Simulation summary

According to DFT-PBE, monoclinic YCCl [C2/m] has a density of 3.42 g/cm³, an energy above competing phases of 26 meV/atom, a cohesive energy of 5.78 eV/atom and a states at Fermi level of 0.26 per eV per atom.

According to r2SCAN+rVV10, tetragonal Rh2KP2 [I4/mmm] has a calculated band gap of 0.00 eV.

At the DFT-r2SCAN level, monoclinic Pu2CaO6 [C2/c] shows a formation energy of -3.20 eV per atom.

According to r2SCAN+U, CsMnCl4 [P21/c] has a magnetic moment of 0.00 μB per atom.

According to DFT-r2SCAN, monoclinic MnTh [P21/m] has a magnetic moment of 0.00 μB per atom.

At the DFT (LDA) level, BAs [P-6m2] shows an electron effective mass of 0.35 electron masses.

At the r2SCAN+rVV10 level, full-Heusler SnCaLi2 shows a width of the hyperbolic range of photon energy of 0.00 eV, a chroma C* of 3, a lightness L* of 72, a redness a* of -1, a yellowness b* of -2 and a share of sunlight that a flat surface absorbs of 59 %.

According to DFT-r2SCAN, cubic Rh7Lu4Ge6 [Im-3m] has a formation energy of -1.00 eV per atom.

According to BEEF-vdW, orthorhombic strontium tellurite [Ama2] has a calculated least direct gap of 2.08 eV.

At the PBEsol on HSE06 bands + spin-orbit coupling level, wurtzite aluminium antimonide shows an electron mobility at 300 K (mean over directions) of 391.5 cm²/(V s), an electron mobility at 300 K (in the basal plane) of 505.9 cm²/(V s), an electron mobility at 300 K (along c) of 162.7 cm²/(V s), a hole mobility at 300 K (mean over directions) of 789.7 cm²/(V s), a hole mobility at 300 K (in the basal plane) of 1001 cm²/(V s) and a hole mobility at 300 K (along c) of 367.4 cm²/(V s). Measurements on AlSb (F-43m) find an electron mobility of 200 cm²/(V s) (298 K), an electron mobility of 200 cm²/(V s) (295 K, Hall mobility) and a hole mobility of 0.042 m²/(V s) (300 K, pure). Measurements on AlSb (cubic, F-43m) find an electron mobility of 200 cm²/(V s) (300 K) and a hole mobility of 420 cm²/(V s) (300 K). Measurements on AlSb (zincblende, F-43m) find a hole mobility of 0.04 m²/(V s) (298 K).

According to DFT-HSE06, Mn4Nb2O13 [C2/m] has a calculated least direct gap of 1.61 eV.

According to DFT-r2SCAN, monoclinic ThP2 [P21/m] has a density of 7.29 g/cm³, an energy above competing phases of 36 meV/atom, a cohesive energy of 5.47 eV/atom and a states at Fermi level of 0.19 per eV per atom.

According to DFT-r2SCAN, tetragonal CuLiB2Se4 [I-4] has a density of 4.92 g/cm³ and a cohesive energy of 3.91 eV/atom.

At the DFT (LDA) level, the (11-20) surface plane of rhombohedral NbSiC2 [R3m] (film 6.4 angstroms in thickness) (remark: doubtful: the gap is so narrow that the bands may be crossed or inverted) shows a calculated band gap of 0.03 eV.

At the DFT-PBE level, trigonal Al2InP2As [P3m1] (remark: doubtful) shows a static dielectric constant of 12.5.

According to DFT-PBEsol, tetragonal AlGaScN3 [I4mm] has a formation energy of -1.14 eV per atom.

At the r2SCAN+U level, monoclinic FeMnO3 [Cc] shows a calculated least direct gap of 1.45 eV.

At the DFT-HSE06 level, NaLi3(NH2)4 [I-4] shows a volume of 9.1 Å³ per atom.

According to DFT-PBE, full-Heusler AlCrCo2 has a volume of 11.6 Å³ per atom.

At the PET-OMAD-S (machine-learned potential) level, orthorhombic Al2In2AsSb3 [Pmm2] (+0.8% equibiaxial strain in (100)) shows a lowest optical phonon at the zone centre (negative if imaginary) of 41.02 cm⁻¹.

According to PBE+SOC, hexagonal close-packed metallic silver (relaxed from hcp) has a density of states within about 0.2 eV of the Fermi level of 0.278 states/eV per atom and a mean Fermi velocity of 13.39 10⁵ m/s.

At the DFT (LDA) level, zinc-blende ZnS [F-43m] shows a Poisson's ratio (Hill average) of 0.315, a longitudinal speed of sound in a polycrystal of 5.601 km/s, a transverse speed of sound in a polycrystal of 2.913 km/s and an elastic Debye temperature of 366.6 K. Measurements on it find a Poisson's ratio of 0.29 (sphalerite, CVD material), a longitudinal speed of sound of 5.51 km/s (β), a transverse speed of sound of 2.78 km/s (from the shear modulus and density) and a Debye temperature of 315 K (cubic, 300 K).

At the r2SCAN+rVV10 level, orthorhombic dimercury(I) monofluorophosphate [Ibam] shows a calculated band gap of 2.05 eV.

At the DFT-r2SCAN level, monoclinic ThAsO4Cl [C2/m] shows a density of 5.59 g/cm³, an energy above competing phases of -57 meV/atom and a cohesive energy of 5.57 eV/atom.